Calculated properties

GaCo2Y (Pmma) by r2SCAN meta-GGA → net magnetic moment 0.00 μB per atom
HgPo (Fm-3m) by HSE06 hybrid DFT → net magnetic moment 0.00 μB per atom
NiCo (I41/amd) by r2SCAN meta-GGA → net magnetic moment 1.27 μB per atom [measured: NiCo (alloy, Fm-3m): saturation moment per atom 1.235 μB (magnetic induction)]
CaEuAu2Sb2 (P3m1) by r²SCAN+rVV10 → net magnetic moment 1.17 μB per atom
CuSbS2 (C2/c) by r²SCAN+rVV10 → net magnetic moment 0.00 μB per atom
UNi4In (F-43m) by r2SCAN meta-GGA → net magnetic moment 0.00 μB per atom
ordered ScSb0.5As0.5 (R-3m) by r2SCAN meta-GGA → net magnetic moment 0.00 μB per atom
MnHg4Se5 (I-4) by r²SCAN+rVV10 → net magnetic moment 0.00 μB per atom
In3Lu5 (P63/mcm) by r2SCAN meta-GGA → net magnetic moment 0.00 μB per atom
Ta2Ir2GeSi (P-4m2) by r2SCAN meta-GGA → net magnetic moment 0.00 μB per atom
U3Si2C2 (I4/mmm) by r2SCAN meta-GGA → net magnetic moment 0.21 μB per atom
FeYI (P-3m1) by r²SCAN+D3(BJ) → net magnetic moment 0.39 μB per atom
PdMnF6 (R-3) by r²SCAN+rVV10 → net magnetic moment 0.12 μB per atom
Pt4VMnNb2 (Cmmm) by HSE06 hybrid DFT → net magnetic moment 0.56 μB per atom
CoMo12Si3 (Pmmm) by r2SCAN meta-GGA → net magnetic moment 0.00 μB per atom
Na4Sc3MoO8 (R-3m) by r²SCAN+U → net magnetic moment 0.00 μB per atom